DFT results

Within r2SCAN, Cu2NiPS4 (space group No. 82) is found to have a VB1–VB2 splitting in the spin channel of the VBM of 0.15 eV.

Sc5Ge3 (space group No. 193) (-3% (0001) biaxial strain) was studied in r2SCAN (remark: doubtful: the average over energy may be far from the value at the Fermi level itself, and can even change the other way), where its mean density of states in a window of roughly ±0.4 eV centred on EF equals 0.529 states/eV per atom.

Within mBJ, kagome-staircase Ni3V2O8 is found to have a computed max. energy gap near EF of 2.513 eV and a computed energy separation between the highest filled and lowest empty states of 2.513 eV. In the lab, it shows a band gap of 2.35 eV (Kagome staircase, commensurate antiferromagnetic state, single crystal, 1.6 K, optical absorption).

Within BEEF-vdW, YGaSe2 (space group No. 166) is found to have a reciprocal of the direction-averaged inverse hole effective mass of 0.225 mₑ.

CuGa7 (space group No. 225) was studied in PET-OMat-S (machine-learned potential) (remark: without LO-TO splitting), where its highest optical phonon frequency at Γ equals 160 cm-1.

PaFeH5 (space group No. 71) was studied in r2SCAN, where its net spin moment equals 0.00 Bohr magnetons per atom.

A substitutionally disordered alloy of Pb0.622Ge0.378Se (space group No. 225) was studied in r²SCAN+rVV10 (remark: The cell didn't keep the structure that is given, since the atoms of one kind of site moved 0.12 Å together, so its values are those of a distorted form), where its mean bond length dav(Pb–Se) equals 3.06 Å and its mean bond length dav(Ge–Se) equals 2.95 Å.

Na2Cd2PoO6 (space group No. 12) was studied in r2SCAN, where its energy above the convex hull equals 12 meV/atom, its cohesive energy equals 3.42 eV atom⁻¹, its mass per unit volume equals 6.11 g/cm^3 and its ΔEf with SOC equals -1.222 eV atom⁻¹.

Within r²SCAN+rVV10, BiSnBS4 (space group P21) is found to have a formation energy per atom of -0.49 eV atom⁻¹.

Rb3ZnF6 (space group No. 87) was studied in r2SCAN, where its cell volume per atom equals 18.1 Å³ per atom.

Within LDA, an ultrathin sheet of AlSe (strained +2% along both in-plane axes) is found to have an ionization potential (IP) of 5.97 eV.

Within r²SCAN+D3(BJ), the neutral point defect V_{In} (site 5 of 6) in In3GaSe2S2 (space group No. 156) (periodic cell with 48 atoms) (remark: doubtful) is found to have a computed max. energy gap near EF of 0.782 eV.

Within r2SCAN, the Sr 3d photoelectron line of Sr5Nb4O15 (space group No. 165) (reference: strontium, in space group 225) is found to have an electron binding energy with the valence band edge Ev taken as zero of 131.01 eV, a XPS chemical shift of -3.19 eV, a core-level shift excluding final-state screening of -4.84 eV and a final-state screening contribution to the chemical shift of 1.66 eV.

NbP (space group No. 62) (constrained to the WP lattice) was studied in PBEsol+DMFT, where its largest long-lived d-shell local moment in the paramagnetic state equals 0.064 μ_B, its highest instantaneous on-site magnetic moment of the d electrons equals 1.707 μ_B and its quasiparticle mass enhancement factor m*/mb equals 1.078.

Within r2SCAN, La2TiGe6 (space group Fm-3m) is found to have a cell volume per atom of 20.8 Å³ per atom.

Within r2SCAN, In2ZnSiN4 (space group No. 6) is found to have a lowest optical phonon frequency at Γ (imaginary shown as negative) of 84.86 cm-1.